Computed values

Formula & Symmetry & System & lab value & Theory & Remark & Result \\
\hline
NiMnO$_2$ & Pnnm, no. 58 & - & - & r2SCAN+U & - & largest altermagnetic band splitting 0.28 eV; average altermagnetic (AM) splitting of opposite-spin bands 0.066 eV; stabilization energy of the best altermagnetic state over the best non-altermagnetic state 6.0 meV per magnetic atom \\
Hf$_2$Zn & I4/mmm, no. 139 & - & - & PBEsol + spin-orbit coupling & - & total e–ph coupling constant 0.46; relative contribution of the three lowest phonon branches to λ 51 %; superconducting T$_c$ 0.55 K; superconducting critical temperature T$_c$ (anisotropic calculation) 0.57 K; McMillan T$_c$ 0.64 K; Allen–Dynes T$_c$ 0.65 K \\
Ti$_4$MoPd & P4/mmm, no. 123 & - & - & r2SCAN & - & ρλ figure of merit along the worst transport axis 19.8 ×10⁻¹⁶ Ω m² \\
Ti6ZnGa2 & C2/m & - & - & r2SCAN & - & magnitude of e²qQ/h at the Ga site 32.3 MHz; Ga NQR frequency ν$_{NQR}$ (highest line) 17.1 MHz \\
Cr$_2$Rh$_3$ & I4/mmm, no. 139 & - & - & r2SCAN & - & Im ε$_{inter}$ at ħω = 0.5 eV 160; Im ε$_{inter}$ at ħω = 0.75 eV 98; Im ε$_{inter}$ at ħω = 1 eV 73; Im ε$_{inter}$ at ħω = 1.25 eV 60; Im ε$_{inter}$ at ħω = 1.5 eV 46; Im ε$_{inter}$ at ħω = 2 eV 28 \\
CaThSi$_2$ & C2/c, no. 15 & (001) facet & - & r2SCAN & - & adsorption energy of the undissociated N$_2$ molecule with the r²SCAN meta-GGA -1.08 eV \\
hexagonal gadolinium(III) oxide & - & - & Gd2O3 (Ia-3): volume = 15.70 Å³/atom (diffraction) & r2SCAN & - & V/N 14 Å³/atom \\
Fm-3m NaCl(110) on Fm-3m CrN(100) & - & - & - & r2SCAN+rVV10 & - & separation work 0.465 J m-2; shortest interfacial contact distance 2.60 Å; interface dipole (ID) -0.609 eV \\
MnCo3 & P4/mmm & - & Co0.75Mn0.25 (alloy, Fm-3m): saturation moment per atom = 0.5 μB (magnetisation) & r2SCAN & - & volume magnetization μ$_{0M}$ 2.29 T; spin polarisation P(E$_F$) -34 % \\
Rb4AuCl3 & Cmmm & - & - & r2SCAN+rVV10 & - & closest Rb–Cl contact distance 3.25 Å; closest Rb–Au contact distance 3.37 Å \\
SrCu2Zn2 & I4/mmm & - & - & r2SCAN & - & reflectivity (450 nm) 65 %; reflectivity (550 nm) 79 %; reflectivity (633 nm) 80 %; reflectivity (650 nm) 79 % \\
RbNaMgBr$_4$ & P2$_1$/m, no. 11 & - & - & r2SCAN+rVV10 & - & magnitude of e²qQ/h at the Na site 1.37 MHz; Na NQR frequency ν$_{NQR}$ (highest line) 0.692 MHz; V$_{zz}$(Mg) 0.56 ×10²¹ V/m²; (V$_{xx}$ − V$_{yy}$)/V$_{zz}$ at the Mg site 0.79; magnitude of e²qQ/h at the Mg site 2.68 MHz; Mg NQR frequency ν$_{NQR}$ (highest line) 0.735 MHz \\
GdLuO$_3$ & Pnma, no. 62 & - & - & HSE06 & - & calculated E$_{gap}$ 6.1 eV \\
Y4PdTeSe2 & P2/m & - & - & r2SCAN+rVV10 & - & ΔE$_f$ -1.6 eV atom⁻¹ \\
Hf$_2$Pt$_2$InSb & I$\bar{4}$2d, no. 122 & - & - & r2SCAN & - & hole effective mass in the ab plane 0.70 m_0; c-axis hole mass m$_h$,c 0.76 m_0 \\
Zr$_3$TiO$_8$ & I$\bar{4}$2m, no. 121 & aluminum at the zirconium position, Wyck. 4d, x/a = 0, y/b = 0.5, z/c = 0.25 & - & r2SCAN with HSE06 band edges & further charges may be stable & number of unpaired electrons in the +2 charge state 1; number of unpaired electrons in the -1 charge state 0.00 \\
Sc$_6$Fe$_2$Zn & Immm, no. 71 & - & - & r2SCAN & - & V/N 20 Å³/atom \\
SmHoBr$_3$ & C2/m, no. 12 & - & - & r2SCAN+rVV10 shifted to the HSE06 gap & - & refractive index n (λ → ∞) 2.74; ε$_{inf}$ 7.51; index of refraction n for 589 nm light 2.36; long-wavelength birefringence 0.308; birefringence value (Δn) at λ = 589 nm 1.316; direct-transition absorption onset at α = 1 × 10⁴ cm⁻¹ 1.31 eV \\
Sc$_6$Ru$_5$Au & Immm, no. 71 & - & - & r2SCAN & - & V/N 17 Å³/atom \\
NaYRuH6 & F-43m & -0.8% biaxial strain in the (111) plane & - & HSE06+BSE & - & photon energy of the first optically allowed exciton resonance 3.576 eV; n(589 nm) with excitonic effects 2.372 \\
Sc3Pd4Al4 & Immm & - & - & r2SCAN & - & Im ε$_{inter}$ at ħω = 3 eV 9.3; Im ε$_{inter}$ at ħω = 5 eV 7.6 \\
BaTiGeO$_5$ & C2/c, no. 15 & p-type transport & - & r2SCAN + spin-orbit coupling & - & maximum S²σ/τ at 300 K 20 ×10¹⁰ W/(m K² s); maximum S²σ/τ at 600 K 24 ×10¹⁰ W/(m K² s); maximum S²σ/τ at 900 K 24 ×10¹⁰ W/(m K² s) \\
Ba4PdAs & P2/m & - & - & r2SCAN+rVV10 & - & C$_{44}$ 6.2 GPa; C$_{55}$ 4.5 GPa; C$_{66}$ 4.2 GPa; C$_{15}$ 1.8 GPa; C$_{25}$ -2.0 GPa; C$_{35}$ -3.7 GPa \\
Pd$_5$Cu$_4$Ga & P4/mmm, no. 123 & - & - & r2SCAN & - & Bader volume averaged over Pd sites 15.8 Å3; Bader volume averaged over Cu sites 11.0 Å3; Bader volume averaged over Ga sites 11.1 Å3 \\
elemental silicon-I & - & gallium substitutional complexed with a carbon interstitial & - & r2SCAN & the host may rearrange around Ga_Si–C_i(+1) & (+1/0) CTL above the VBM -0.01 eV \\
MnBr$_2$ (manganese dibromide) & P$\bar{3}$m1, no. 164 & - & - & r2SCAN+U+rVV10 & - & hole effective mass in the ab plane 1.6 m_0 \\
RbBiCuCl$_6$ & C2, no. 5 & - & - & r2SCAN+rVV10 & - & magnetization M 0.1 Bohr magnetons per atom \\
LiSi$_2$P$_3$ & Cc, no. 9 & (11$\bar{1}$) facet & - & r2SCAN & may be polar & specific surface energy 0.8 J m-2 \\
L10 TiRh & - & - & - & BLYP & - & Ti spin magnetic moment m$_s$ 0.00 Bohr magnetons \\
BaLaZn2Si2 & P-3m1 & - & - & r2SCAN & - & closest Zn–Si contact distance 2.47 Å; closest La–Zn contact distance 3.25 Å; closest Ba–Si contact distance 3.54 Å \\
cubic caesium lead chloride & Pm$\bar{3}$m, no. 221 & structure relaxed with r2SCAN+rVV10 & - & DD-RSH-CAM with spin-orbit coupling & - & calculated E$_{gap}$ 2.3 eV \\
Ni2AuGa2 & P4/mbm & - & - & r2SCAN & - & magnitude of e²qQ/h at the Ga site 29.0 MHz; Ga NQR frequency ν$_{NQR}$ (highest line) 16.4 MHz \\